DFT results

Experiment gives CrSBr (Pmmn) a saturation moment per atom of 0.9167 μB (orthorhombic layered van der Waals, single crystal, in a saturating field, magnetization). With r2SCAN + SOC, we obtain for chromium sulfur bromide (CrSBr) (space group Pmmn) a spin magnetisation of 0.52 T.